| Element | First ionisation energy (kJ/mol) |
|---|---|
| astatine | 899 |
| radon | 1037 |
| francium | 393 |
| radium | 509 |
| actinium | 519 |
| thorium | 609 |